{"formula": "monoclinic Rb₂K₃TlBr₆ (rubidium potassium thallium bromide)", "sg": "C2/m, No. 12", "xc": "r²SCAN+rVV10", "mean Bader effective charge QB of Rb [e]": 0.83, "mean Bader effective charge QB of K [e]": 0.84, "mean Bader effective charge QB of Tl [e]": 0.67, "mean Bader effective charge QB of Br [e]": -0.81}
{"formula": "orthorhombic intermetallic Ru₂CoNiAl₄", "sg": "Immm, No. 71", "xc": "SevenNet-0 (machine-learned potential)", "B0 [GPa]": 175}
{"formula": "hexagonal intermetallic ScMgIn", "sg": "P6₃/mmc, No. 194", "case": "(213̄0) face", "xc": "r2SCAN", "surface energy γ [J m⁻²]": 1.11}
{"formula": "rhombohedral TlDyS₂ (thallium dysprosium sulfide)", "sg": "R3̄m, No. 166", "xc": "r²SCAN+rVV10", "remark": "4f levels left out", "dE_g/dP [meV/GPa]": -12.9, "calculated dE_g/d ln V [eV]": 0.69, "calculated rate of change of the minimum vertical gap with the natural logarithm of volume [eV]": 4.78, "bulk modulus (K) [GPa]": 53.4}
{"formula": "Mg4VO5", "sg": "I4/m", "xc": "r²SCAN+U", "E(VB) − E(VB−1) in the spin channel of the valence-band maximum [eV]": 0.00}
{"formula": "orthorhombic Zr₂B₃ (zirconium boride)", "sg": "Cmcm, No. 63", "xc": "r²SCAN+rVV10", "atomic volume [Å3/atom]": 11.5}
{"formula": "tetragonal CdSiP₂", "sg": "I4̄2d, No. 122", "case": "at the r2SCAN geometry", "xc": "G₀W₀@PBE", "calculated smallest direct gap [eV]": 1.99, "observed": "smallest direct gap = 2.75 eV (chalcopyrite, 300 K, electroreflectance)"}
{"formula": "monoclinic Mn₃(AsO₄)₂", "sg": "P2₁/c, No. 14", "xc": "r²SCAN+U", "mass density [g cm⁻³]": 4.32, "energy relative to competing phases [meV per atom]": -17}
{"formula": "monoclinic Sc₆PdAs₂Se₃", "sg": "C2/m, No. 12", "xc": "r2SCAN", "DOS at EF [per eV per atom]": 0.52}
{"formula": "trigonal In₂WO₆ (indium tungsten oxide)", "sg": "P3̄1m, No. 162", "xc": "LDA", "formation enthalpy [eV/atom]": -2.12}
{"formula": "trigonal intermetallic Fe₃Co₄Sn₂", "sg": "P3̄m1, No. 164", "xc": "OFR2", "remark": "doubtful: it includes the strain energy of another functional's geometry", "formation enthalpy [eV/atom]": -0.01}
{"formula": "rhombohedral Ga₃Al₄P₆As", "sg": "R3m, No. 160", "case": "in the Ga₃Al₄P₆Sb lattice", "xc": "HSEsol+SOC", "calculated bandgap [eV]": 1.72}
{"formula": "YCrO4", "sg": "I41/amd", "xc": "revPBE", "B0 [GPa]": 114, "observed": "bulk modulus = 136 GPa (zircon, powder, 300 K, high-pressure XRD)"}
{"formula": "monoclinic V₂P₃O₁₀", "sg": "P2₁/m, No. 11", "xc": "r²SCAN+U", "dE_g/dP [meV/GPa]": 9.1, "calculated dE_g/d ln V [eV]": -1.10, "calculated rate of change of the minimum vertical gap with the natural logarithm of volume [eV]": -1.04, "d ln M/d ln V": 0.08, "bulk modulus (K) [GPa]": 121}
{"formula": "tetragonal SrMg₃SiN₄", "sg": "I4₁/a, No. 88", "xc": "RPBE", "lattice parameter along the a axis [angstrom]": 11.722, "lattice parameter c [angstrom]": 13.752, "observed": "a = 11.495, c = 13.512 Å (293 K, diffraction)"}
{"formula": "rhombohedral InAlF₆ (indium aluminum fluoride)", "sg": "R3̄, No. 148", "xc": "r2SCAN", "shear modulus of elasticity [GPa]": 38.2, "tensile modulus [GPa]": 80.4, "Poisson ratio (ν)": 0.05, "mass density [g cm⁻³]": 4.25, "bulk modulus (K) [GPa]": 24.2, "universal anisotropy index A^U": 3.9}
{"formula": "Ge2TeS", "sg": "P21/m", "xc": "r²SCAN + SOC", "remark": "The undoped crystal's own electrons and holes change the coefficient by 10 μV/K or more up to 10¹⁸ per cm³ at 600 K and up to 10¹⁹ at 900 K, and the second set's often at heavier doping and lower temperature too. Those values hang on the gap, and on giving electrons and holes the same relaxation time. r2SCAN usually makes a gap too narrow. HSE06 gives these bands a gap of 0.83 eV", "undoped conductivity-to-relaxation-time ratio in the third most conductive principal direction at 300 K [×10¹⁸ per Ω m s]": 9e-06, "undoped conductivity-to-relaxation-time ratio in the third most conductive principal direction at 600 K [×10¹⁸ per Ω m s]": 0.0080, "undoped conductivity-to-relaxation-time ratio in the third most conductive principal direction at 900 K [×10¹⁸ per Ω m s]": 0.12}
{"formula": "cubic Rb₂MnFeC₆N₆", "sg": "Fm3̄m, No. 225", "xc": "AM05", "DOS within ~0.4 eV of EF [states/eV per atom]": 0.269, "spin polarization near the Fermi level [%]": -88.72, "largest local magnetic moment (spin contribution) [μ_B]": 0.871}
{"formula": "Mn3B7O13I", "sg": "F-43c", "xc": "HSE06", "calculated smallest direct gap [eV]": 5.52, "calculated band-gap energy (incl. SOC) [eV]": 5.43}
{"formula": "tetragonal intermetallic CoNi₃", "sg": "P4/mmm, No. 123", "xc": "r2SCAN", "shear modulus of elasticity [GPa]": 102, "tensile modulus [GPa]": 266, "Poisson ratio (ν)": 0.30, "mass density [g cm⁻³]": 9.25, "bulk modulus (K) [GPa]": 222, "universal anisotropy index A^U": 1.6}
{"formula": "orthorhombic RaMn₂O₃ (radium manganese oxide)", "sg": "Immm, No. 71", "xc": "r²SCAN+U", "principal EFG component Vzz at the Ra site [×10²¹ V/m²]": 18.7, "quadrupole asymmetry parameter for radium": 0.11, "principal EFG component Vzz at the Mn site [×10²¹ V/m²]": 1.01, "quadrupole asymmetry parameter for manganese": 0.03, "Mn quadrupolar coupling constant CQ (absolute value) [MHz]": 8.03, "highest ν_NQR(Mn) [MHz]": 2.41}
{"formula": "ZnInGaTe4", "sg": "I-4", "xc": "HSE06", "ε∞": 8.50, "refractive index": 2.92, "n_max − n_min": 0.030, "below-gap reflectance": 0.239, "electronic dipole polarizability [Å³ per formula unit]": 37.7}
{"formula": "orthorhombic Ti₂Se (titanium selenide)", "sg": "Pnma, No. 62", "case": "T/K = 300", "xc": "r2SCAN", "remark": "metallic, and in good metals electrons carry most of the heat; the lattice part leaves out scattering by electrons, so may be too high", "phononic part of the thermal conductivity [W/(m K)]": 7.9, "lattice thermal conductivity κ_pure of isotopically pure material [W/(m K)]": 8.3, "lattice thermal conductivity at a grain size of 100 nm [W/(m K)]": 5.2, "lattice thermal diffusivity αL [mm²/s]": 3.4, "volumetric specific heat at constant volume [MJ/(m³ K)]": 2.33, "specific-heat-weighted anharmonic phonon linewidth in percent of frequency": 0.45}
{"formula": "orthorhombic WMoO₆ (tungsten molybdenum oxide)", "sg": "Amm2, No. 38", "case": "Nb_W center", "xc": "r²SCAN with HSE06 band edges", "number of unpaired electrons in the +2 charge state": 1, "number of unpaired electrons in the +1 charge state": 0.00, "number of unpaired electrons in the -1 charge state": 0.00}